First-principles data

According to r²SCAN, BaYb₂Mo₄O₁₆ (space group C2/c, No. 15) has a μ0M of 0.075 T.

According to r²SCAN+rVV10, C₁₅H₁₃Cl₃LuN₃O (space group P1̄, No. 2) has an average Bader volume of N of 13.9 Å^3, an average Bader volume of H of 5.3 Å^3, an average Bader volume of Lu of 12.7 Å^3, an average Bader volume of C of 10.1 Å^3, an average Bader volume of O of 15.2 Å^3 and an average Bader volume of Cl of 33.7 Å^3.

According to r²SCAN, Ca₂AgWO₆ (space group P1, No. 1) has a me* at 17° from b of 1.7 m₀, an effective mass mn* for electrons 19° away from the a axis of 5.0 m₀ and an electron effective mass at 7° from the normal to the ab plane of 40 m₀.

When CaAl2Si2O8 (P-1) is measured, the longitudinal speed of sound is 7.21 km/s (anorthite), the transverse speed of sound is 3.8 km/s (anorthite) and the Debye temperature is 546 K (298 K, from elastic constants). At the r²SCAN level, anorthite (CaAl₂Si₂O₈) (space group P1̄, No. 2) shows a Pugh's ratio B/G of 2.06, a longitudinal sound velocity vL of 7.32 km s⁻¹, a transverse wave speed cT of 3.97 km s⁻¹, an average sound velocity of 4.43 km s⁻¹, a T_Debye of 564 K and a minimum phonon thermal conductivity of 1.5 W/(m·K).

According to r²SCAN, Na₃VO₂S₂ (space group Pbca, No. 61) has an average electron effective mass of 19.00 m₀.

At the GGA-PBEsol level, neutral antisite Na on the Pd sublattice (NaPd) in a sheet of Na₂PdCl₆ (cell size N_atoms = 36) shows a workfunction of 7.5 eV.

Experiment gives NdCu3Ru4O12 (Im-3) a volume of 10.36 Å³/atom (diffraction). According to r²SCAN+U, A-site-ordered perovskite NdCu₃Ru₄O₁₂ has an average volume per atom of 10 Å3/atom.

At the r²SCAN+rVV10 shifted to the HSE06 gap level, C₁₄H₁₆BrNO₄ (space group P2₁, No. 4) shows a long-wavelength index of refraction of 1.78, an ε_inf of 3.16, a RI at 589 nm of 1.85, a long-wavelength Δn of 0.234, a refractive-index anisotropy at 589 nm of 0.308 and an Abbe number (νd) of 12.

At the r²SCAN level, Hf2NiCu3Al2 (space group P3m1) (remark: metallic, and in good metals electrons carry most of the heat) shows a Pugh's ratio B/G of 1.79, a longitudinal sound velocity vL of 5.33 km s⁻¹, a transverse wave speed cT of 3.02 km s⁻¹, an average sound velocity of 3.35 km s⁻¹, a T_Debye of 407 K and a minimum phonon thermal conductivity of 1.1 W/(m·K).

According to r²SCAN+rVV10, C₁₀H₁₂S₄ (space group P1̄, No. 2) has an E_f of 0.0 eV/atom.

At the r²SCAN and HSE06 level, La₆FeSn₂S₁₄ (space group P3, No. 143) shows a static k value of 18.

According to r²SCAN with HSE06's opening, a-SiO₂/largely crystalline HfO₂ with a dipole layer of Ho oxide dosed at 10.9×10¹⁴ cations cm⁻² (remark: a learned potential made the glass; this method failed its lab check; 4f levels left out) has a calculated band gap Eg of the slab of 4.927 eV.

At the r²SCAN level, ordered Mn₃Ge₀.₅Si₀.₅ (space group P4/mmm, No. 123) shows a plasma energy of 3.61 eV, a vF,rms of 3.78 ×10⁵ m/s, a figure of merit ρ0λ of 15.0 ×10⁻¹⁶ Ω m², a minimum plasma frequency of 3.26 eV, a maximum plasma frequency of 3.77 eV and a resistivity scaling figure of merit ρλ for the best axis of 13.5 ×10⁻¹⁶ Ω m².

At the r²SCAN+rVV10 level, glassy Zn₁₃.₂Al₁₀.₃In₁₀.₃Zr₇.₄O₅₈.₈ (remark: a learned potential made the glass; this method failed its lab check; its conductivities tend to be low) shows an AF thermal conductivity at 300 K of 0.818 W/(m·K) and a thermal diffusivity (300 K) of 0.325 mm²/s.

According to r²SCAN, antiperovskite Ni₃ZnC has a bulk modulus B of 214 GPa.

According to r²SCAN+rVV10, P63/mmc La(0001) on P-3m1 BaMg2P2(0001) has a closest atomic contact across the interface of 3.09 Å and an interface dipole potential of 0.647 eV.

At the r²SCAN+rVV10 level, Tl2SiSeS2 (space group P-1) shows a ΔE_hull of 0.0 meV atom⁻¹, a cohesive energy of 3.72 eV/atom, a D_calc of 6.02 g/cm^3 and a DFT+SOC formation energy of -0.605 eV/atom.

According to r²SCAN, Sc_Ga or Sc_In at the In₀.₅Ga₀.₅As/InP(001) interface (incorporated dose: 1.43x10^14 at/cm2) has a bulk-to-interface segregation energy ΔE_seg (InP bulk reference) of -0.01 eV, a bulk-to-interface segregation energy ΔE_seg (In₀.₅Ga₀.₅As bulk reference) of -0.17 eV, a partition energy E_part (in In₀.₅Ga₀.₅As − in InP) of 0.15 eV and a shift in band alignment of In₀.₅Ga₀.₅As with respect to InP of 0.00 eV.

According to r²SCAN, K₂Cl₃F₆ (space group P1̄, No. 2) has a K 3p electron count per atom (filled states) of 6.0, a barycentre of the filled part of the K 3p band referenced to the valence band edge Ev of -11.02 eV, a Cl 3p electron count per atom (filled states) of 4.4, a barycentre of the filled part of the Cl 3p band referenced to the valence band edge Ev of -2.74 eV, a F 2p electron count per atom (filled states) of 5.4 and a barycentre of the filled part of the F 2p band referenced to the valence band edge Ev of -3.28 eV.

At the r²SCAN level, Mg₂Au₃Bi (space group P4/mmm, No. 123) shows a resistivity–mean free path product along the worst axis of 12.3 ×10⁻¹⁶ Ω m².

At the GGA-PBEsol level, a two-dimensional structure of ScGeBiTe₄ (remark: doubtful) shows an electron affinity χ of 4.8 eV.

At the r²SCAN level, a Hf₂MoC₃(101̄2) slab (space group P3̄m1, No. 164) shows an Ead of F using r²SCAN of -1.569 eV.

At the r²SCAN level, the neutral S vacancy (VS) in orthorhombic AgInS₂ (lattice site 4a (0.07 0.62 0.36), μ_S at the S-rich limit) shows a formation energy before relaxation of 3.16 eV and a net moment change of 0.0 μ_B.

At the r²SCAN level, BaPt₂SbAs (space group P2₁/m, No. 11) shows an optical dielectric constant (real part, 633 nm) of -5.0 and an ε2 at 633 nm of 12.

According to r²SCAN+U+rVV10, BeInVF₆ (space group P1, No. 1) has an average Be Bader charge of 1.78 e, an average In Bader charge of 0.97 e, an average V Bader charge of 2.11 e and an average F Bader charge of -0.81 e.

According to MGGAC, Co₃Si (space group Pm3̄m, No. 221) (biaxially strained by +0.75% in the (111) plane) has a net magnetization of 1.2 μB/atom.

Experimentally, unstrained WSnO4 (Pnna) has a volume of 13.65 Å³/atom (diffraction). At the r²SCAN+SOC level, orthorhombic WSnO₄ (biaxially strained by +0.75% in the (100) plane) shows an average volume per atom of 14 Å3/atom.

According to r²SCAN+rVV10, a neutral N vacancy (next to 3 Sc and 1 Sn) in MgSc6SnN8 (space group P-42m) (32-atom cell) has a M_tot per cell of 1 μ_B and a maximum local spin moment of 0.102 μ_B.

At the r²SCAN level, Zr₂TaC₂ (space group C2/c, No. 15) shows a γ (most stable face and termination) of 1.99 J m⁻² and a Φ (lowest-energy face, lowest-energy termination) of 3.51 eV.

At the r²SCAN level, RbSbF₅ (space group P1, No. 1) shows a Rb 4p electron count per atom (filled states) of 6.0, a barycentre of the filled part of the Rb 4p band referenced to the valence band edge Ev of -8.21 eV, a Sb 5s electron count per atom (filled states) of 1.1, a barycentre of the filled part of the Sb 5s band referenced to the valence band edge Ev of -6.32 eV, a Sb 5p electron count per atom (filled states) of 1.0 and a barycentre of the filled part of the Sb 5p band referenced to the valence band edge Ev of -4.35 eV.

According to r²SCAN, Mg₂CuAlSe₄ (space group I4̄2m, No. 121) has a calculated electronic band gap of 2.0 eV.

According to r²SCAN, Fe₅CoGeP₂ (space group Pm, No. 6) has a bulk modulus B of 115 GPa.